First-principles data

When InN4SbZn2 in I-4 is calculated with DFT-r2SCAN, the bulk modulus is 148 GPa. When Sr2Zn7 in R-3m is calculated with DFT-r2SCAN, the resistivity times mean free path along worst axis is 30.1 ×10⁻¹⁶ Ω m². When H_i-H_i in β-N4Si3 is calculated with DFT-r2SCAN, the binding energy (positive if they attract) (H_i(+1) + H_i(+1) → H_i–H_i(+2)) is -0.83 eV, the binding energy (positive if they attract) (H_i(-1) + H_i(+1) → H_i–H_i(0)) is 3.19 eV and the binding energy (positive if they attract) (H_i(-1) + H_i(-1) → H_i–H_i(-2)) is -0.36 eV. In experiments on CdP2Sn (I-42d), the band gap is 1.17 eV. We ran DFT-HSE06 on chalcopyrite CdP2Sn and found that its computed band gap is 1.20 eV. When BiBr6KMg in P312 is calculated with DFT-HSE06, the computed band gap is 4.29 eV. When F3Ir2O2 in C2/c is calculated with DFT-PBEsol, the lowest optical phonon at the zone centre (negative if imaginary) is 128.4 cm⁻¹. We ran DFT-PBEsol on BiNa2SeTe3Y in Pm ((010) in-plane biaxial strain of -2%) and found that its lowest optical phonon at the zone centre (negative if imaginary) is 37.97 cm⁻¹, its mean electronic relative permittivity is 9.763 and its long-wavelength refractive index (mean over directions) is 3.124. In experiments on O2Y (P21/c), the volume is 17.16 Å³/atom (diffraction). We ran BEEF-vdW on O2Y in C2/m and found that its volume is 13.3 Å³/atom.